Computed values

Q: What does PBE+D3(BJ) give for S2V [P-3m1, #164] (under biaxial strain of +2.4% in the (0001) plane)?
A: The wavenumber of the lowest-lying optical phonon at the Brillouin zone centre (negative if imaginary) is 226.4 cm^-1.

Q: What does PBEsol give for B2PSb [P-4m2, #115] (8 GPa)?
A: The wavenumber of the lowest-lying optical phonon at the Brillouin zone centre (negative if imaginary) is 196.5 cm^-1, the mean phonon thermal conductivity κ_ph at a temperature of 300 K is 247.6 W m-1 K-1, the lattice contribution to the thermal conductivity normal to the c axis at 300 K is 285.0 W m-1 K-1, the c-axis component of the lattice thermal conductivity tensor at 300 K is 172.8 W m-1 K-1 and the lattice thermal conductivity (κ_xx + κ_yy + κ_zz)/3 at 300 K with one isotope per element is 327.2 W m-1 K-1.

Q: What does PBE+D3(BJ) give for Li2O [Fm-3m]?
A: The wavenumber of the lowest-lying optical phonon at the Brillouin zone centre (negative if imaginary) is 457.0 cm^-1.

Task: estimate the PET-OMat-S (machine-learned potential) result for Ru3TaTi2 [P4/mmm, #123].
Answer: wavenumber of the lowest-lying optical phonon at the Brillouin zone centre (negative if imaginary) 92.31 cm^-1

Q: What does rev-vdW-DF2 give for kotulskite (PdTe)?
A: The wavenumber of the lowest-lying optical phonon at the Brillouin zone centre (negative if imaginary) is 79.06 cm^-1.

Q: What does PET-OMat-S (machine-learned potential) give for WRuN [P4/nmm]?
A: The wavenumber of the lowest-lying optical phonon at the Brillouin zone centre (negative if imaginary) is 88.27 cm^-1.

Task: estimate the PBEsol result for L12 HfIr3 (ε_biax = +2.4% in the (001) plane, all other strains zero).
Answer: wavenumber of the lowest-lying optical phonon at the Brillouin zone centre (negative if imaginary) 117.5 cm^-1, basal-plane ρ_e-ph at 300 K 13.20 μΩ cm, c-axis ρ_e-ph at 300 K 12.44 μΩ cm, electron-phonon coupling constant λ 0.395 and mean free path of electrons at 300 K 7.973 nm

Q: What does PBEsol give for BaF3Li [Pm-3m, #221] (8 GPa)?
A: The wavenumber of the lowest-lying optical phonon at the Brillouin zone centre (negative if imaginary) is 171.9 cm^-1, the mean phonon thermal conductivity κ_ph at a temperature of 300 K is 5.288 W m-1 K-1 and the lattice thermal conductivity (κ_xx + κ_yy + κ_zz)/3 at 300 K with one isotope per element is 5.310 W m-1 K-1.

Task: estimate the vdW-DF2 result for tetragonal BaO2 [I4/mmm].
Answer: wavenumber of the lowest-lying optical phonon at the Brillouin zone centre (negative if imaginary) 126.0 cm^-1

Task: estimate the optB88-vdW result for 1T-NbSe2 [P-3m1, #164].
Answer: wavenumber of the lowest-lying optical phonon at the Brillouin zone centre (negative if imaginary) 141.3 cm^-1

Q: What does LDA give for AlBNSb [R3m, #160]?
A: The wavenumber of the lowest-lying optical phonon at the Brillouin zone centre (negative if imaginary) is 77.21 cm^-1.

Q: What does PBEsol give for ScIrSi3 [I4mm]?
A: The wavenumber of the lowest-lying optical phonon at the Brillouin zone centre (negative if imaginary) is 96.67 cm^-1, the basal-plane ρ_e-ph at 300 K is 40.04 μΩ cm, the c-axis ρ_e-ph at 300 K is 43.24 μΩ cm, the electron-phonon coupling constant λ is 0.549 and the mean free path of electrons at 300 K is 5.251 nm.

Task: estimate the PET-OMat-S (machine-learned potential) result for Ti [P6/mmm, #191] (ε_biax = -1.5% in the (0001) plane, all other strains zero).
Answer: wavenumber of the lowest-lying optical phonon at the Brillouin zone centre (negative if imaginary) 78.06 cm^-1

Task: estimate the PET-MAD-S 1.6 (machine-learned potential) result for NbW3 [P4/mmm].
Answer: wavenumber of the lowest-lying optical phonon at the Brillouin zone centre (negative if imaginary) 130.2 cm^-1

Q: What does PBEsol give for B3P2Sb [Imm2, #44]?
A: The wavenumber of the lowest-lying optical phonon at the Brillouin zone centre (negative if imaginary) is 171.9 cm^-1, the mean phonon thermal conductivity κ_ph at a temperature of 300 K is 140.5 W m-1 K-1 and the lattice thermal conductivity (κ_xx + κ_yy + κ_zz)/3 at 300 K with one isotope per element is 156.2 W m-1 K-1.

Task: estimate the PBEsol result for As2Cd [I4122, #98].
Answer: wavenumber of the lowest-lying optical phonon at the Brillouin zone centre (negative if imaginary) 49.82 cm^-1, mean phonon thermal conductivity κ_ph at a temperature of 300 K 3.056 W m-1 K-1, lattice contribution to the thermal conductivity normal to the c axis at 300 K 2.228 W m-1 K-1, c-axis component of the lattice thermal conductivity tensor at 300 K 4.712 W m-1 K-1 and lattice thermal conductivity (κ_xx + κ_yy + κ_zz)/3 at 300 K with one isotope per element 3.074 W m-1 K-1

Q: What does PBEsol give for MgTe4Zn3 [I-42m, #121]?
A: The wavenumber of the lowest-lying optical phonon at the Brillouin zone centre (negative if imaginary) is 50.07 cm^-1, the mean phonon thermal conductivity κ_ph at a temperature of 300 K is 11.76 W m-1 K-1, the lattice contribution to the thermal conductivity normal to the c axis at 300 K is 11.80 W m-1 K-1, the c-axis component of the lattice thermal conductivity tensor at 300 K is 11.66 W m-1 K-1 and the lattice thermal conductivity (κ_xx + κ_yy + κ_zz)/3 at 300 K with one isotope per element is 12.14 W m-1 K-1.

Task: estimate the PBEsol result for InN2Sc [P4/mmm, #123] (6 GPa).
Answer: wavenumber of the lowest-lying optical phonon at the Brillouin zone centre (negative if imaginary) 155.3 cm^-1, mean phonon thermal conductivity κ_ph at a temperature of 300 K 22.17 W m-1 K-1, lattice contribution to the thermal conductivity normal to the c axis at 300 K 23.42 W m-1 K-1, c-axis component of the lattice thermal conductivity tensor at 300 K 19.68 W m-1 K-1 and lattice thermal conductivity (κ_xx + κ_yy + κ_zz)/3 at 300 K with one isotope per element 22.20 W m-1 K-1

Q: What does LDA give for C2SiTi [P3m1, #156]?
A: The wavenumber of the lowest-lying optical phonon at the Brillouin zone centre (negative if imaginary) is 206.4 cm^-1.

Q: What does PBE give for NiPdSi4 [P4/mmm, #123]?
A: The wavenumber of the lowest-lying optical phonon at the Brillouin zone centre (negative if imaginary) is 97.71 cm^-1.

Q: What does GFN1-xTB (tight binding) give for alpha-Sn (under biaxial strain of +1% in the (001) plane)?
A: The wavenumber of the lowest-lying optical phonon at the Brillouin zone centre (negative if imaginary) is 209.9 cm^-1.

Q: What does PBEsol give for BaCu2S2 [I4/mmm]?
A: The wavenumber of the lowest-lying optical phonon at the Brillouin zone centre (negative if imaginary) is 76.68 cm^-1, the mean phonon thermal conductivity κ_ph at a temperature of 300 K is 1.846 W m-1 K-1, the lattice contribution to the thermal conductivity normal to the c axis at 300 K is 1.980 W m-1 K-1, the c-axis component of the lattice thermal conductivity tensor at 300 K is 1.576 W m-1 K-1 and the lattice thermal conductivity (κ_xx + κ_yy + κ_zz)/3 at 300 K with one isotope per element is 1.853 W m-1 K-1.
When it is measured, the thermal conductivity is 0.86 W/(m K) (polycrystal, 295 K, laser flash) and the thermal conductivity is 0.6 W/(m K) (polycrystal, 295 K, total thermal conductivity).

Task: estimate the PET-OMAD-S (machine-learned potential) result for MgPbSe3Sn [P3m1, #156].
Answer: wavenumber of the lowest-lying optical phonon at the Brillouin zone centre (negative if imaginary) 53.10 cm^-1

Q: What does MACE-MPA-0 (machine-learned potential) give for AlCuTi2 [I4/mmm, #139]?
A: The wavenumber of the lowest-lying optical phonon at the Brillouin zone centre (negative if imaginary) is 148.1 cm^-1.